Sc$_2$GaN$_3$ (space group Immm) by PBEsol → shear modulus (Hill average) 128.6 GPa, Young's modulus (Hill average) 321.2 GPa, Poisson's ratio (Hill average) 0.249, longitudinal speed of sound in a polycrystal 8.563 km/s, transverse speed of sound in a polycrystal 4.950 km/s
ZrWC (space group P3m1) by PET-OMat-S (machine-learned potential) → shear modulus (Hill average) 89.84 GPa, Young's modulus (Hill average) 234.8 GPa, elastic constant C11 372.4 GPa, elastic constant C12 106.7 GPa, elastic constant C13 124.7 GPa, elastic constant C33 366.0 GPa
WNb₂CN₂ (space group P3m1, No. 156) by PET-MAD-S 1.6 (machine-learned potential) → shear modulus (Hill average) 200.2 GPa, Young's modulus (Hill average) 484.7 GPa, elastic constant C11 510.8 GPa, elastic constant C12 164.4 GPa, elastic constant C13 121.4 GPa, elastic constant C33 684.8 GPa
GaInN$_2$ (space group R$\bar{3}$m) by PBEsol → shear modulus (Hill average) 96.61 GPa, Young's modulus (Hill average) 250.0 GPa, elastic constant C11 337.1 GPa, elastic constant C12 166.0 GPa, elastic constant C13 98.31 GPa
SrLaPd$_4$Ge$_4$ (space group P4/mmm), SL with (m, n) = (1, 1) by PET-OMat-S (machine-learned potential) → shear modulus (Hill average) 30.23 GPa, Young's modulus (Hill average) 81.00 GPa, Poisson's ratio (Hill average) 0.340, longitudinal speed of sound in a polycrystal 4.003 km/s, transverse speed of sound in a polycrystal 1.972 km/s, elastic Debye temperature 242.3 K
marshite (cuprous iodide) by PET-OMAD-S (machine-learned potential) → shear modulus (Hill average) 15.19 GPa, Young's modulus (Hill average) 41.28 GPa, elastic constant C11 59.94 GPa, elastic constant C12 43.13 GPa, elastic constant C44 22.56 GPa, highest zone-centre vibration of the computed cell 154.7 cm⁻¹ [observed: C11 45.1 GPa (sphalerite), C12 30.7 GPa (sphalerite), C44 18.2 GPa (sphalerite)]
TiWRuC (space group P-6m2) by PET-OMAD-S (machine-learned potential) → shear modulus (Hill average) 93.05 GPa, Young's modulus (Hill average) 249.6 GPa, elastic constant C11 448.0 GPa, elastic constant C12 156.4 GPa, elastic constant C13 169.8 GPa, elastic constant C33 469.6 GPa
Sc2InN3 (space group Immm) by PBEsol → shear modulus (Hill average) 127.4 GPa, Young's modulus (Hill average) 315.3 GPa
Ga$_2$AlP$_3$ (space group I$\bar{4}$m2) by PET-OMAD-S (machine-learned potential) → shear modulus (Hill average) 43.90 GPa, Young's modulus (Hill average) 111.3 GPa, elastic constant C11 147.7 GPa, elastic constant C12 31.74 GPa, elastic constant C13 60.07 GPa, elastic constant C33 119.5 GPa
Al2SeS (space group R3m) by SevenNet-0+D3(BJ) (machine-learned potential) → shear modulus (Hill average) 13.28 GPa, Young's modulus (Hill average) 32.70 GPa, elastic constant C11 69.29 GPa, elastic constant C12 21.88 GPa, elastic constant C13 -1.81 GPa, elastic constant C33 31.34 GPa
layered LiCoO2 (space group R-3m) by PET-OMAD-S (machine-learned potential) → shear modulus (Hill average) 89.36 GPa, Young's modulus (Hill average) 225.0 GPa, elastic constant C11 379.8 GPa, elastic constant C12 105.5 GPa, elastic constant C13 59.87 GPa, elastic constant C33 238.1 GPa [observed: shear modulus 80 GPa (pulse-echo ultrasound), Young's modulus 198 GPa (pulse-echo ultrasound)]
CaAuBi (space group F$\bar{4}$3m) by PET-OMAD-S (machine-learned potential) → shear modulus (Hill average) 28.32 GPa, Young's modulus (Hill average) 72.41 GPa, elastic constant C11 86.18 GPa, elastic constant C12 38.58 GPa, elastic constant C44 31.81 GPa, Poisson's ratio (Hill average) 0.278
AgCu3O2 (space group R-3m) by MACE-MPA-0 (machine-learned potential) → shear modulus (Hill average) 5.12 GPa, Young's modulus (Hill average) 14.99 GPa, elastic constant C11 93.58 GPa, elastic constant C12 67.94 GPa, elastic constant C13 63.08 GPa, elastic constant C33 77.15 GPa
rutile MgF2 (space group P42/mnm) by PBEsol → shear modulus (Hill average) 50.64 GPa, Young's modulus (Hill average) 129.6 GPa, elastic constant C11 132.9 GPa, elastic constant C12 88.59 GPa, elastic constant C13 62.07 GPa [observed: shear modulus 55.06 GPa (rutile, polycrystal, 298 K, ultrasonic pulse), Young's modulus 114 GPa (polycrystal, hot-pressed), C11 140.8 GPa (single crystal, 300 K), C12 88 GPa (single crystal), C13 62 GPa (single crystal)]
NiB (nickel monoboride) (space group Pnma) by PET-OMAD-S (machine-learned potential) → shear modulus (Hill average) 110.8 GPa, Young's modulus (Hill average) 292.4 GPa, Poisson's ratio (Hill average) 0.320, longitudinal speed of sound in a polycrystal 7.548 km/s, transverse speed of sound in a polycrystal 3.883 km/s, elastic Debye temperature 651.2 K
GaP (gallium monophosphide) by PBEsol → shear modulus (Hill average) 53.54 GPa, Young's modulus (Hill average) 132.9 GPa, elastic constant C11 135.4 GPa, elastic constant C12 60.44 GPa, elastic constant C44 67.95 GPa [observed: shear modulus 55.3 GPa (isotropic average of measured elastic constants), Young's modulus 142.9 GPa (zincblende, isotropic polycrystal average), C11 140 GPa, C12 62.03 GPa, C44 70.3 GPa (298 K)]